First-principles data

compound  symmetry  case  theory  remark  result  experimental value
ErPt4In  F-43m, cubic  -  r2SCAN meta-GGA  -  bare conduction-electron plasma energy E_p 3.78 eV; position of the lowest plasmon resonance 13.19 eV; solar absorptance of an opaque sample 42 %; T_lum (film thickness 10 nm) 15 %; average imaginary part of the interband relative permittivity (800–2500 nm) 36  -
CsMg4Bi3  P4/mmm  -  vdW-DF3-opt1  doubtful  m_e* 0.34 m_e  -
CaCoZn  Cm, monoclinic  -  r2SCAN meta-GGA  -  elastic stiffness C46 3.7 GPa  -
TiNbPt3Al3  Pmm2, orthorhombic  -  DFT-LDA  doubtful: it includes the strain energy of another functional's geometry  E_form -0.68 eV per atom  -
A15 V3Pt  -  +2.4% biaxial strain in the (001) plane  DFT-LDA  -  mean atomic volume 13.6 Å³ per atom  unstrained V3Pt (Pm-3n): volume = 13.95 Å³/atom (diffraction)
ordered W0.25Mo0.75(1 0 1) surface  Immm, orthorhombic  top layer Mo, then W and, on the other side, top layer Mo, then Mo and W  r2SCAN meta-GGA  -  averaged surface energy E_surf 3.50 J/m²; average of the principal surface stresses (mean of both faces, tension positive) 3.4 N/m  -
Ba3B6O11(OH)2  Pc, monoclinic  -  r2SCAN meta-GGA  signs depend on the cell's orientation  electro-optic tensor element r31 -0.71 pm/V; electro-optic tensor element r53 -0.70 pm/V; electro-optic tensor element r33 -0.61 pm/V; electro-optic tensor element r42 0.49 pm/V; electro-optic tensor element r21 0.41 pm/V; electro-optic tensor element r11 0.29 pm/V  -
RuO2(101) [P42/mnm] deposited on ZrO2(110) [P21/c]  -  -  r2SCAN+rVV10  -  minimum atom–atom distance between film and substrate 2.04 Å; potential step due to the interface dipole 0.769 eV  -
Fe3Pd8  C2/m, monoclinic  -  DFT (PBEsol)  -  net spin moment 1.08 μ_B/atom  -
tetradymite (Bi2Te2S)  -  mobile holes (h⁺)  HSE06 + SOC  -  maximum power factor divided by relaxation time at 300 K 9.8 ×10¹⁰ W/(m K² s); maximum power factor divided by relaxation time at 600 K 28 ×10¹⁰ W/(m K² s); maximum power factor divided by relaxation time at 900 K 51 ×10¹⁰ W/(m K² s)  -
La2Ga2Si  C2/m, monoclinic  -  r2SCAN meta-GGA  -  orbital-resolved DOS at E_F for La 5d (eV⁻¹ per La atom) 0.90; orbital-resolved DOS at E_F for La 4f (eV⁻¹ per La atom) 0.081; orbital-resolved DOS at E_F for Ga 4s (eV⁻¹ per Ga atom) 0.022; orbital-resolved DOS at E_F for Ga 4p (eV⁻¹ per Ga atom) 0.35; orbital-resolved DOS at E_F for Si 3p (eV⁻¹ per Si atom) 0.12  -
Tl2CuTaTe4  C2/c, monoclinic  -  r2SCAN+rVV10  -  mean atomic volume 32.4 Å³ per atom  -
Sr3Mg2Ag7  R-3m  -  r2SCAN meta-GGA  -  average Bader volume of Sr 21.0 Å3; average Bader volume of Mg 8.4 Å3; average Bader volume of Ag 28.7 Å3  -
Cu3In2GaSe6  C2, monoclinic  -  r2SCAN meta-GGA  -  average partial charge on copper by Bader partitioning 0.42 e; average partial charge on indium by Bader partitioning 1.11 e; average partial charge on gallium by Bader partitioning 1.05 e; average partial charge on selenium by Bader partitioning -0.75 e  -
BaCoS2  P-1, triclinic  -  r2SCAN meta-GGA  -  elastic stiffness C11 78.2 GPa; elastic stiffness C12 29.7 GPa; elastic stiffness C13 61.9 GPa; elastic stiffness C22 107 GPa; elastic stiffness C23 15.1 GPa; elastic stiffness C33 85.4 GPa  -
Ba2MgMoO6  Fm-3m, cubic  -  HSE06 hybrid DFT  -  calculated VBM–CBM gap 3.46 eV  band gap = 2.7 eV (powder, diffuse reflectance)
sinoite (disilicon dinitride oxide)  -  F–P complex (F_O–P_Si)  HSE06 hybrid DFT  some electrons of F_O–P_Si(-4) may be the host's own; F_O–P_Si(-4) may not be converged  metastable transition level (-4/-3) above E_v 5.47 eV; metastable transition level (-4/-3) below E_c 1.13 eV  -
PbZrSiO5  C2/c, monoclinic  -  r2SCAN meta-GGA  -  conduction-band effective mass at 6° from the normal to the (001) plane 0.80 m_e; electron effective mass at 6° from the a axis 1.4 m_e; m_e*[010] 5.5 m_e  -
Zr3VF15  R-3c  -  r2SCAN + SOC  -  spin contribution to the magnetization 0.10 T  -
La4HfN5(1 3 0) surface  I4, tetragonal  top layer N, then La4HfN3  r2SCAN meta-GGA  -  vertical relaxation of surface nitrogen (negative towards the centre of the slab) -0.33 Å  -
Pt3Sb  I4/mmm  electrons  r2SCAN + SOC  The undoped crystal's own electrons and holes change the coefficient by 10 μV/K or more up to 10²¹ per cm³ at 300 K, up to 10²¹ at 600 K and up to 10²¹ at 900 K, and the second set's often at heavier doping and lower temperature too. Those values hang on the overlap, and on giving electrons and holes the same relaxation time. HSE06 gives these bands no gap  Seebeck coefficient (1e+18 cm⁻³ doping, 900 K) -7 uV/K; Seebeck coefficient (1e+19 cm⁻³ doping, 900 K) -7 uV/K; Seebeck coefficient (1e+21 cm⁻³ doping, 900 K) -15 uV/K  -
HfS2(0001) [P-3m1] deposited on Si2N2O(110) [Cmc21]  -  -  r2SCAN+rVV10  -  work per unit area to separate the interface into two free surfaces 0.30 J/m²; minimum atom–atom distance between film and substrate 2.50 Å; potential step due to the interface dipole -0.95 eV  -
PdAgSn  P4/nmm  -  r2SCAN meta-GGA  -  average partial charge on palladium by Bader partitioning -0.44 e; average partial charge on silver by Bader partitioning -0.08 e; average partial charge on tin by Bader partitioning 0.52 e  -
Zr3Mn2Pt  P4/mmm, tetragonal  -  r2SCAN meta-GGA  -  mean atomic volume 18.6 Å³ per atom  -